Computed values

Task: estimate the LDA result for NiAs-type nickel antimonide (at 5 GPa).
Answer: cell volume per atom 16 Å3/atom
Experimentally, NiSb (P63/mmc) at ambient pressure has a volume of 17.28 Å³/atom (diffraction).

Q: What does PBEsol+U give for layered LiCoO2 (space group R-3m)?
A: The cell volume per atom is 8 Å3/atom.
Experimentally, it has a volume of 8.06 Å³/atom (diffraction).